{"formula": "BaSbTe2F", "sg": "P4/nmm", "xc": "r2SCAN+rVV10", "remark": "has imaginary modes; without LO-TO splitting", "highest Γ-point phonon frequency [cm⁻¹]": 274}
{"formula": "Hf2Rh3Y", "sg": "P4/mmm", "xc": "DFT (PBEsol)", "remark": "without LO-TO splitting", "highest Γ-point phonon frequency [cm⁻¹]": 171}
{"formula": "C2H5N3S3", "sg": "Cc", "xc": "rVV10", "remark": "without LO-TO splitting", "highest Γ-point phonon frequency [cm⁻¹]": 3335}
{"formula": "Br4FrK3", "sg": "Cmmm", "case": "lattice fixed to that of FrK3Cl4", "xc": "hybrid DFT (HSE06)", "remark": "without LO-TO splitting", "highest Γ-point phonon frequency [cm⁻¹]": 160}
{"formula": "GeReSr", "sg": "P4/nmm", "xc": "GAM", "remark": "without LO-TO splitting", "highest Γ-point phonon frequency [cm⁻¹]": 231}
{"formula": "Mg4ScSr", "sg": "F-43m", "xc": "hybrid DFT (HSE06)", "remark": "without LO-TO splitting", "highest Γ-point phonon frequency [cm⁻¹]": 318}
{"formula": "La3SbO3", "sg": "C2/m", "xc": "DFT (r2SCAN)", "remark": "without LO-TO splitting", "highest Γ-point phonon frequency [cm⁻¹]": 467}
{"formula": "CuPtTi4", "sg": "P4/mmm", "case": "lattice fixed to that of Ti4PtAg", "xc": "DFT (r2SCAN)", "remark": "without LO-TO splitting", "highest Γ-point phonon frequency [cm⁻¹]": 289}
{"formula": "PdFe", "sg": "Pm-3m", "xc": "EAM (force field)", "remark": "not the ground state; without LO-TO splitting", "highest Γ-point phonon frequency [cm⁻¹]": 226}
{"formula": "KLi3O12Ta4", "sg": "Im-3", "xc": "SevenNet-l3i5 (machine-learned potential)", "remark": "without LO-TO splitting", "highest Γ-point phonon frequency [cm⁻¹]": 860}
{"formula": "AuCrS3Sn", "sg": "Cmcm", "xc": "DFT (r2SCAN)", "remark": "without LO-TO splitting", "highest Γ-point phonon frequency [cm⁻¹]": 365}
{"formula": "CsCu2F4Tl", "sg": "I222", "xc": "PET-MAD-S 1.6+D3(BJ) (machine-learned potential)", "remark": "without LO-TO splitting", "highest Γ-point phonon frequency [cm⁻¹]": 573}
{"formula": "Au4Ag4Ge", "sg": "I4/mmm", "xc": "MACE-MPA-0 (machine-learned potential)", "remark": "without LO-TO splitting", "highest Γ-point phonon frequency [cm⁻¹]": 129}
{"formula": "Sr2SbBr", "sg": "P4/mmm", "xc": "MACE-MPA-0 (machine-learned potential)", "remark": "without LO-TO splitting", "highest Γ-point phonon frequency [cm⁻¹]": 138}
{"formula": "CoSi", "sg": "Pnma", "case": "(001) plane strained biaxially by -2.4%", "experiment": "unstrained CoSi (P213): highest zone-centre phonon 420 cm⁻¹ (single crystal, infrared reflectivity)", "xc": "MACE-MPA-0 (machine-learned potential)", "remark": "without LO-TO splitting", "highest Γ-point phonon frequency [cm⁻¹]": 410}
{"formula": "Se5SnZn4", "sg": "I4/mmm", "xc": "MACE-MPA-0 (machine-learned potential)", "remark": "without LO-TO splitting", "highest Γ-point phonon frequency [cm⁻¹]": 172}
{"formula": "InS", "sg": "Pnnm", "experiment": "highest zone-centre phonon 317.6 cm⁻¹ (single crystal, 300 K, Raman scattering)", "xc": "DFT (r2SCAN)", "remark": "without LO-TO splitting", "highest Γ-point phonon frequency [cm⁻¹]": 338}
{"formula": "In3Al3As2Sb4", "sg": "P3m1", "xc": "PET-OMAD-S (machine-learned potential)", "remark": "without LO-TO splitting", "highest Γ-point phonon frequency [cm⁻¹]": 337}
{"formula": "HfCrPd6", "sg": "P4/mmm", "xc": "MACE-MPA-0 (machine-learned potential)", "remark": "without LO-TO splitting", "highest Γ-point phonon frequency [cm⁻¹]": 199}
{"formula": "AgZnVO4", "sg": "I-4", "xc": "DFT (r2SCAN)", "remark": "without LO-TO splitting", "highest Γ-point phonon frequency [cm⁻¹]": 851}
{"formula": "Cs2I4O2U", "sg": "C2/m", "xc": "MACE-MPA-0 (machine-learned potential)", "remark": "without LO-TO splitting", "highest Γ-point phonon frequency [cm⁻¹]": 900}
{"formula": "MnNiO12V4", "sg": "C2", "xc": "r2SCAN+U", "remark": "without LO-TO splitting", "highest Γ-point phonon frequency [cm⁻¹]": 961}
{"formula": "STeZn2", "sg": "P3m1", "case": "(11-20) plane strained biaxially by +1.2%", "xc": "hybrid DFT (HSE06)", "remark": "without LO-TO splitting", "highest Γ-point phonon frequency [cm⁻¹]": 321}
{"formula": "As3GaIn6Sb4", "sg": "Cm", "case": "at a pressure of 1 GPa", "xc": "DFT (PBEsol)", "remark": "without LO-TO splitting", "highest Γ-point phonon frequency [cm⁻¹]": 235}